CaAu5Si2 (space group Immm, orthorhombic), +0.5% uniaxial strain along [010] by HSE06 hybrid DFT -> calculated VBM–CBM gap 0.00 eV
CaZn2As2 (space group P-3m1), Zn on As's site by r2SCAN with HSE06 band edges -> emission FWHM at 300 K for electron capture in charge state 0 0.26 eV
SiMgOxNy glass (Si:Mg = 83:17, O:N = 33:67) by r2SCAN+rVV10 (remark: a learned potential made the glass) -> electronic dielectric constant εel 3.52, static dielectric constant (electronic + ionic) 8.07
Hf2Rh2In (space group P4/mbm, tetragonal) by r2SCAN meta-GGA -> total magnetic moment per atom 0.00 Bohr magnetons per atom
Al (space group Im-3m, cubic), at 10 GPa by SCAN -> volume per atom 15.1 Å³/atom; vs measured: Al (Fm-3m) at ambient pressure: volume 16.60 Å³/atom (diffraction)
beta-GaS (space group P6_3/mmc, hexagonal), +3.38% shear strain between [1-100] and [11-20] by DFT-LDA -> calculated smallest valence-to-conduction band gap at the same k-point 1.463 eV; vs measured: unstrained GaS (P63/mmc): smallest direct gap 2.83 eV (single crystal, 298 K, peak position, possibly excitonic, reflection peak)
(0001)-oriented ScPd2Zn3 surface (space group P6/mmm, hexagonal), ScPd2-terminated, with 3 Zn beneath by r2SCAN meta-GGA -> electron work function 4.30 eV
W3Cr (space group Cmmm, orthorhombic) by PBEsol+SOC -> electronic density of states near the Fermi level (within about 0.2 eV) 0.605 states/eV per atom
C20H22N2NiO10S2 (space group P-1) by HSE06 hybrid DFT -> calculated min. direct gap 3.49 eV
Al–Hf–O glass (25 at.% Al, 12.5 at.% Hf and 62.5 at.% O), Sn_Al center by HSE06 hybrid DFT (remark: this method missed its lab check; a learned potential made the glass) -> σ[ε_vert(+1→0) − E_VBM] over sites 0.07 eV, σ[ε_vert(0→+1) − E_VBM] over sites 0.26 eV, σ[ε_vert(0→-1) − E_VBM] over sites 0.15 eV, σ[ε_vert(-1→0) − E_VBM] over sites 0.42 eV
TeSe3O9 (space group Cc, monoclinic) by r2SCAN meta-GGA -> O 2p orbital occupancy per atom 4.8, band center ε_2p − E_VBM of occupied O states -2.75 eV
WMo6Cr (space group P4/mmm) by r2SCAN meta-GGA -> site-resolved magnetic moment (W) 0.13 Bohr magnetons, site-resolved magnetic moment (Cr) 1.28 Bohr magnetons
ZrCuSn (space group P6_3/mmc, hexagonal) by GGA-PBEsol -> lowest Γ-point phonon frequency excluding acoustic modes (imaginary reported as negative) -67.45 cm⁻¹
F-43m CdSe(110) on F-43m InAs(110) by r2SCAN+rVV10 with dielectric-dependent hybrid r2SCAN band edges (remark: this method missed its lab check) -> conduction band discontinuity ΔEc (positive if higher in CdSe) 0.45 eV
Y2AgAu3Ga4 (space group P-4m2, tetragonal) by r2SCAN meta-GGA -> incompressibility 108 GPa
La2PdAl7 (space group I41md) by r2SCAN meta-GGA -> Al 3p orbital occupancy per atom 2.1, EF-referenced center of mass of the occupied Al 3p partial DOS -3.17 eV
MnV4S8 (space group F-43m, cubic) by r2SCAN meta-GGA -> energy above hull (E_hull) 0.0 meV atom⁻¹, atomisation energy per atom 4.65 eV atom⁻¹, density 3.60 g/cc
Na3LiHf2Te6 (space group C2/m, monoclinic) by r2SCAN+rVV10 -> mean net atomic charge of Na from Bader analysis 0.85 e, mean net atomic charge of Li from Bader analysis 0.90 e, mean net atomic charge of Hf from Bader analysis 1.91 e, mean net atomic charge of Te from Bader analysis -1.21 e
Pb3Cd2S5 (space group R-3m, rhombohedral) by GGA-PBEsol -> volume per atom 23.1 Å³/atom
Tm2CuFeO6 (space group P2_1/c, monoclinic) by r2SCAN+U -> incompressibility 175 GPa
V6MoAl (space group Pm-3), neutral Mo vacancy, 32-atom cell by HSE06 hybrid DFT -> electronic density of states near the Fermi level (within about 0.4 eV) 0.817 states/eV per atom
Cs2Rb3AtO6 (space group C2/m, monoclinic) by r2SCAN shifted to the HSE06 gap -> calculated offset of the absorption onset above the band gap 0.42 eV, direct absorption edge (α = 10 μm⁻¹) 3.57 eV, α_direct at λ = 589 nm 0.00 per μm, maximum theoretical PV efficiency for a 0.5-micrometer-thick absorber (direct absorption only) 4.3 %
CaScGa2 (space group P4/mmm, tetragonal) by r2SCAN meta-GGA -> minimum Sc–Ga interatomic distance 2.90 Å, minimum Ca–Ga interatomic distance 3.16 Å
Ca3SO6 (space group R-3, rhombohedral), on the lattice of Ca3SeO6 by r2SCAN meta-GGA -> incompressibility 90 GPa
Ba2FeSbSe5 (space group Pnma, orthorhombic) by r2SCAN+rVV10 -> energy separation to the next valence band of the same spin 0.00 eV
Na6CoS4 (space group P63mc) by r2SCAN meta-GGA -> root-mean-square displacement of Na along one axis at 0 K 0.073 Å, root-mean-square displacement of Co along one axis at 0 K 0.047 Å, root-mean-square displacement of S along one axis at 0 K 0.058 Å
Au8SnSb2 (space group P-1) by r2SCAN meta-GGA -> D(EF) 0.36 per eV per atom
LiAuO2 (space group I4122) by r2SCAN meta-GGA -> energy above hull (E_hull) 17 meV atom⁻¹, atomisation energy per atom 3.68 eV atom⁻¹, density 8.34 g/cc, formation enthalpy with spin-orbit coupling -1.031 eV atom⁻¹
Ga3Al4As4Sb3 (space group R3m) by r2SCAN meta-GGA -> hole effective mass mh* harmonically averaged over directions 0.168 m_0
Ta8Cd (space group I4/mmm, tetragonal) by PET-OMAD-S (machine-learned potential) -> isotropic shear modulus μ (Hill approximation) 40.96 GPa, polycrystalline Young's modulus (Hill) 113.9 GPa, elastic stiffness c11 197.5 GPa, elastic stiffness c12 163.6 GPa, elastic stiffness c13 155.5 GPa, elastic stiffness c33 212.1 GPa
LaTa2NbN6 (space group Pnma, orthorhombic) by HSE06 hybrid DFT -> calculated min. direct gap 2.27 eV, density 8.52 g/cc
Gd2ZnO4 (space group C2/m, monoclinic) by r2SCAN meta-GGA -> largest atomic spin magnetic moment 6.912 Bohr magnetons